- strontium selenite (space group P2_1/m): GW (G0W0@r2SCAN) calculated band gap 6.44 eV
- wolframite-type scandium orthoniobate (space group P2/c), +2% uniaxial strain along [001], other dimensions held: HISS calculated band gap 5.97 eV [expt.: ScNbO4 (P2/c): optical gap = 4.8 eV (from a fit with excitons, not a Tauc plot, at room temperature, by diffuse reflectance, on a powder)]
- K4HgAs2 (space group R-3m): r2SCAN+rVV10 calculated band gap 1.07 eV
- KInCl4 (space group I-4): QSGW calculated band gap 7.46 eV
- silver(I) sulfide (space group P4/nmm): r2SCAN meta-GGA calculated band gap 0.71 eV [expt.: Ag2S (P21/c): band gap = 1.1 eV]
- ordered Cs2ZnSn0.5Ge0.5Te4 (space group Cc): r2SCAN+rVV10 calculated band gap 0.79 eV
- RuTiAl (space group I4mm): PBEsol+SOC calculated band gap 0.00 eV
- AgCuIn2Sn2S8 (space group Imm2): HSE06 hybrid DFT calculated band gap 1.42 eV
- LaRh3BAs (space group Cmcm): HSE06 hybrid DFT calculated band gap 0.00 eV
- ilmenite-type LN: an optimally tuned hybrid with spin-orbit coupling calculated band gap 6.14 eV [expt.: LiNbO3 (R3c): optical gap = 3.78 eV (single crystal, indirect, non-reduced crystal, optical absorption)]
- Bi5Ga2O12 (space group C2/m): HSE06 hybrid DFT calculated band gap 0.00 eV
- Rb2MoSe4 (space group Pnma): r2SCAN+rVV10 calculated band gap 1.13 eV
- potassium nonahydridorhenate(VII) (space group P-62m), on the r2SCAN structure: G0W0@PBE calculated band gap 7.67 eV
- BiSb3S4Te2 (space group Cm), -1% uniaxial strain along [010]: HISS calculated band gap 1.06 eV
- BaMg2O3 (space group P-3m1): HSE06 hybrid DFT calculated band gap 2.56 eV
- L12 TiIr3, -1% biaxial strain in the (111) plane: optB88-vdW calculated band gap 0.00 eV
- columbite nickel(II) niobate: B3LYP calculated band gap 4.35 eV [expt.: band gap = 2.2 eV (columbite-type orthorhombic)]
- Fe6Pd5Pt (space group Immm): HSE06 hybrid DFT calculated band gap 0.00 eV
- ordered MgS0.25Te0.75 (space group Cm), +2% biaxial strain in the (001) plane: rMS-RPBEl calculated band gap 2.33 eV
- ZrSnC2 (space group P3m1): DD-RSH-CAM calculated band gap 2.18 eV
- FrCuNpSe3 (space group Cmcm): r2SCAN+rVV10 calculated band gap 0.90 eV
- Si7Ge2Sn5 (space group R3m), at 2 GPa: GW (G0W0@r2SCAN) calculated band gap 0.60 eV
- SbTeBr (space group P3m1): HSE06+D3(BJ) calculated band gap 1.25 eV
- iron orthotantalate (space group P-42_1m): HSE06 hybrid DFT calculated band gap 3.63 eV
- ZrPtGe (space group Pnma): HSE06 hybrid DFT calculated band gap 0.00 eV
- SrRu2O6 (space group P-31m), -3% biaxial strain in the (0001) plane: PBE0 (remark: doubtful) calculated band gap 0.91 eV [expt.: unstrained SrRu2O6 (P-31m): band gap = 0.4 eV (single crystal, 10 K, Ru L3 RIXS)]
- ordered GaP0.5Sb0.5, (010) surface slab, about 7 Å thick ({11-20} on the underlying hexagonal axes), with Al for the outermost Ga: MGGAC calculated band gap 0.00 eV
- DyPt2Si2 (space group P4/nmm): r2SCAN meta-GGA (remark: 4f levels left out) calculated band gap 0.00 eV
- ordered TiS0.2Se1.8 (space group P3m1): HSE06+D3(BJ) calculated band gap 0.00 eV
- dipotassium ditungstate (space group P2_1/c): HSE06 hybrid DFT calculated band gap 3.82 eV
- pyrite-type ruthenium disulphide, on the r2SCAN structure: PBEsol-1/2 calculated band gap 1.65 eV [expt.: band gap = 1.22 eV (single crystal, optical absorption)]
- Fr3(HSeO4)(SeO4) (space group Cm): HSE06 hybrid DFT calculated band gap 5.46 eV